Computed values

r²SCAN+rVV10 predicts that orthorhombic KAlBr4 (#52) has an electron density-of-states effective mass of 0.39 m_0, a CB effective density of states at 300 K of 6.1e+18 per cm³, an energy distance from the lowest conduction band to the next of 0.48 eV, a mh of 2.7 m_0, a hole density-of-states effective mass of 2.9 m_0 and a VB effective density of states at 300 K of 1.2e+20 per cm³.

r²SCAN gives orthorhombic HfTi5Zn6 (#71) an average Bader volume of Hf of 16.2 Å^3, an average Bader volume of Ti of 12.2 Å^3 and an average Bader volume of Zn of 18.5 Å^3.

HSE06 predicts that trigonal MgAs2O6 (#162) has a computed bandgap energy of 5.46 eV.

PET-OMAD-S+D3(BJ) (machine-learned potential) predicts that triclinic C38H40Cl6N6O2S2 (#2) (remark: doubtful: the cell isn't fully relaxed) has a cell volume per atom of 10.3 Å³ per atom. Experiment gives C38H40Cl6N6O2S2 (P-1) a volume of 11.05 Å³/atom (173 K, diffraction).

HSE06 gives monoclinic Li4CoPtO6 (#5) a computed minimum direct energy gap of 2.41 eV and a computed band-gap energy (incl. SOC) of 2.14 eV.

HSE06 with spin–orbit coupling gives holes in Sr2ZnMoO6 (Fm-3m) a Seebeck coefficient α for a doping density of 1e+18/cm³ at 300 K of 734 μV K⁻¹, a Seebeck coefficient α for a doping density of 1e+19/cm³ at 300 K of 536 μV K⁻¹, a Seebeck coefficient α for a doping density of 1e+20/cm³ at 300 K of 339 μV K⁻¹ and a Seebeck coefficient α for a doping density of 1e+21/cm³ at 300 K of 151 μV K⁻¹.

GLLB-SC gives solid hydrogen peroxide (HO) (at 2 GPa) a computed bandgap energy of 8.05 eV.

r²SCAN gives rhombohedral In2SiS (#166) a cell volume per atom of 21.8 Å³ per atom.

EAM (force field) gives monoclinic CoPdNi4 (#10) a cell volume per atom of 11.7 Å³ per atom.

HSE06 gives interstitial N in amorphous SiO2 (mean over sites, Fermi level at the valence band's top, against N2 molecules) (remark: this method failed its lab check; a learned potential made the glass; HSE06 spreads holes too much in silica) a defect formation energy E_f in the +1 charge state of 1.91 eV, a defect formation energy E_f in the 0 charge state of 4.13 eV, a defect formation energy E_f in the -1 charge state of 8.92 eV and a defect formation energy E_f in the -2 charge state of 14.87 eV.

r²SCAN predicts that Ag3Sn (Imm2) (remark: metallic, and in good metals electrons carry most of the heat) has a carrier thermal conductivity at 300 K according to the Wiedemann–Franz law of 79 W/m·K, a Pugh ratio (K/G) of 3.70, a speed of sound (longitudinal) of 3.46 km s⁻¹, a shear wave velocity of 1.54 km s⁻¹, an average sound velocity of 1.74 km s⁻¹, a characteristic Debye temperature Θ of 194 K and a minimum phonon thermal conductivity of 0.51 W/m·K.

r²SCAN+rVV10 gives tetragonal Ga2SiTe (#122) an rms vibrational amplitude of gallium along a single axis at T = 0 K of 0.046 Å, an rms vibrational amplitude of silicon along a single axis at T = 0 K of 0.051 Å and an rms vibrational amplitude of tellurium along a single axis at T = 0 K of 0.038 Å.

r²SCAN gives tetragonal Ba2Ag4SnGe3 (#115) a density of states at the Fermi energy of 0.44 per eV per atom.

SOGGA predicts that ilmenite-type ZnSiO3 (#148) (+2.4% uniaxial strain along [0001]) has a strain-induced change in total energy of 4.132 meV per atom and a uniaxial tensile stress (negative in compression) of 6.427 GPa.

r²SCAN predicts that low-cristobalite AlPO4 (C2221) has an electric field gradient Vzz at Al of -0.33 ×10²¹ V/m², an EFG asymmetry parameter η at the Al site of 0.77, an Al quadrupolar coupling constant CQ (absolute value) of 1.19 MHz, a frequency of the uppermost Al NQR line of 0.326 MHz, an electric field gradient Vzz at P of 0.48 ×10²¹ V/m² and an EFG asymmetry parameter η at the P site of 0.65.

r²SCAN+rVV10 with HSE06 band edges gives MoS2(0001) [P63/mmc] covered by ZnO(0001)A [P63mc] a VBO (ZnO − MoS2) of -0.0643 eV and a CBO (ZnO − MoS2) of 1.01 eV.

HSE12 gives TiNi4S4 (I-42m) a computed bandgap energy of 0.00 eV.

HSE06 gives monoclinic YSbO2S (#11) a computed minimum direct energy gap of 3.47 eV, a computed band-gap energy (incl. SOC) of 2.80 eV and a computed lowest direct energy gap with spin–orbit effects of 3.44 eV.

r²SCAN+rVV10 predicts that monoclinic Ca8Bi3Sb3 (#5) has a density of states at the Fermi energy of 0.66 per eV per atom.

r²SCAN with spin–orbit coupling gives monoclinic Bi2Ge3S6 (#12) (remark: The undoped crystal's own electrons and holes change the coefficient by 10 μV/K or more up to 10¹⁸ per cm³ at 300 K, up to 10¹⁹ at 600 K and up to 10²⁰ at 900 K, and the second set's often at heavier doping and lower temperature too. Those values, of which some even have their sign reversed, hang on the gap, and on giving electrons and holes the same relaxation time. r2SCAN usually makes a gap too narrow. HSE06 gives these bands a gap of 0.38 eV) an intrinsic S(300 K) along the σ_max axis of -167 μV K⁻¹, an intrinsic S(600 K) along the σ_max axis of -155 μV K⁻¹, an intrinsic S(900 K) along the σ_max axis of -124 μV K⁻¹, an intrinsic thermopower along the second most conductive direction at 300 K of 19 μV K⁻¹, an intrinsic thermopower along the second most conductive direction at 600 K of -82 μV K⁻¹ and an intrinsic thermopower along the second most conductive direction at 900 K of -124 μV K⁻¹.

revTPSS predicts that tetragonal AgInSe2 has a computed bandgap energy of 0.09 eV. Experimentally, it has a band gap of 1.23 eV (approximate).

r²SCAN+U gives monoclinic NiAu2F8 (#14) a F_vib(50 K) of 52 meV per atom, a F_vib(100 K) of 49 meV per atom, a F_vib(200 K) of 35 meV per atom, a F_vib(298 K) of 11 meV per atom, a F_vib(600 K) of -98 meV per atom and a F_vib(1000 K) of -300 meV per atom.

HSE06 predicts that VAs4 (C2/c) has a computed bandgap energy of 0.00 eV.

r²SCAN+rVV10 predicts that orthorhombic SiNF (#31) has a m*h,∥c of 0.59 m_0, a hole eff. mass (b direction) of 3.7 m_0 and an a-axis hole mass mh,a of 6.9 m_0.